Calculated properties

[r2SCAN+rVV10] cubic Sc3SnB (Pm-3m, No. 221): magnetic moment = 0.00 μB per atom
[HSE06] hexagonal Y3AgGeS7 (P63, No. 173): magnetic moment = 0.00 μB per atom
[r2SCAN] BaThO3 (Pnma): formation energy = -3.50 eV per atom
[r2SCAN] KTaWO6 (Cm): volume = 13.5 Å³ per atom
[r2SCAN] cubic RbHgCl3 (Pm-3m, No. 221): density = 4.41 g/cm³, energy above competing phases = 39 meV/atom, cohesive energy = 2.39 eV/atom, states at Fermi level = 0.03 per eV per atom
[r2SCAN] cubic Ac2PtGe (Fm-3m, No. 225): density = 10.55 g/cm³, cohesive energy = 5.04 eV/atom, states at Fermi level = 0.036 per eV per atom
[PBE] full-Heusler MnCo2Ge: computed band gap = 0.00 eV; vs experimental value: band gap = 0 eV (L21 Heusler, metallic, no gap)
[r2SCAN] tetragonal LiAgO (I4/mmm, No. 139): magnetic moment = 0.00 μB per atom
[PBE] tetragonal FeNiTlS2 (I-4m2, No. 119), (100) surface plane, 3.7 Å film (remark: not the ground state): work function = 4.63 eV
[r2SCAN+rVV10] rhombohedral Pm2Ac2AsS2F2 (R-3m, No. 166): density = 7.25 g/cm³, states at Fermi level = 0.338 per eV per atom
[r2SCAN] cubic FeBe3 (Pm-3m, No. 221): largest atomic moment = 1.85 μB, magnetisation = 0.59 T, size of the spin polarisation at Fermi level = 57 %, lead of parallel spins over the best other order = 183.8 meV per magnetic atom
[r2SCAN+U+rVV10] rhombohedral KCoAsO4 (R-3, No. 148): volume = 14.9 Å³ per atom
[optB86b-vdW] AlB2-type zirconium diboride, -0.5% biaxial strain in the (10-10) plane: volume = 10.2 Å³ per atom; vs experimental value: unstrained ZrB2 (P6/mmm): volume = 10.18 Å³/atom (diffraction)
[r2SCAN+rVV10 with independent particles and HSE06's gap, where absorption reaches 1 per μm] orthorhombic tin monoxide (Cmcm, No. 63), gap: HSE06, wavelength: 589, thickness: 500 (remark: by direct transitions alone, 0.59 eV above the indirect gap): photon energy at which absorption reaches 1 per μm = 2.58 eV
[r2SCAN+rVV10] tetragonal La2ThTe3 (I4/mmm, No. 139), (001) surface plane: surface energy = 0.50 J/m²
[r2SCAN+U] RbKMnF6 (F-43m): formation energy = -2.93 eV per atom
[r2SCAN+rVV10] hexagonal Ba3MgSe2S3 (P63/mcm, No. 193), (10-10) surface plane: surface energy = 0.46 J/m²
[HSE06] monoclinic Ba2(OH)4·3H2O (Pm, No. 6): computed least direct gap = 6.37 eV
[PBEsol] Au2AgSn (P-6m2) (remark: doubtful): lattice constant a = 4.214 Å, lattice constant c = 5.498 Å, mean distance to the nearest neighbour = 2.754 Å
[r2SCAN+D4] triclinic CS3Cl4 (P-1, No. 2): formation energy = -0.05 eV per atom
[r2SCAN+rVV10] cubic ZnIr2Te4 (Fd-3m, No. 227): volume = 25.1 Å³ per atom
[r2SCAN+rVV10] CrSI (Pmmn): density = 4.56 g/cm³, energy above competing phases = 11 meV/atom, cohesive energy = 3.62 eV/atom
[non-SCC DFTB (tight binding)] stishovite (SiO2) (P42/mnm), -2.4% uniaxial strain along [110]: volume = 7.4 Å³ per atom; vs experimental value: unstrained SiO2 (P42/mnm): volume = 7.75 Å³/atom (diffraction)
[r2SCAN+rVV10] triclinic KUO2(BO3) (P1, No. 1): magnetic moment = 0.00 μB per atom
[PET-OMat-S (machine-learned potential)] trigonal RuMoN2 (P3m1, No. 156): lowest optical phonon at the zone centre (negative if imaginary) = 80.63 cm⁻¹
[HSE06] orthorhombic Rb2SrMgBi2 (Pmc21, No. 26): computed band gap = 0.54 eV
[r2SCAN] monoclinic YAs2P3 (P21/m, No. 11): volume = 22.1 Å³ per atom
[r2SCAN+U] orthorhombic ThVO3 (Pnma, No. 62): largest atomic moment = 2.08 μB, magnetisation = 0.00 T, lead of parallel spins over the best other order = -43 meV per magnetic atom
[PBEsol+DMFT at 600 K, paramagnetic] SrTcO3 (Pm-3m), double counting: following, kelvin: 600: paramagnet's gap by DMFT = 0.7 eV, paramagnet's largest lasting local moment along one axis by DMFT = 2.5 μB, largest instantaneous local moment along one axis by DMFT = 2.72 μB
[LDA] monoclinic ordered Ge0.75Sn0.25 (Cm, No. 8): lattice constant a = 7.163 Å, lattice constant b = 4.136 Å, lattice constant c = 7.171 Å, density = 5.582 g/cm³, mean distance to the nearest neighbour = 2.485 Å, mean distance from Sn to its 4 nearest neighbours = 2.585 Å
[a hybrid's calculation of manganese's light (HSE06 ΔSCF on r2SCAN+U's structure, scaled to measurement)] Cs2Zn(CO3)2 (I-42d): energy of Mn²⁺'s emission = 2.21 eV
[r2SCAN+rVV10] monoclinic BaIn2SiS6 (Cc, No. 9): volume = 25.6 Å³ per atom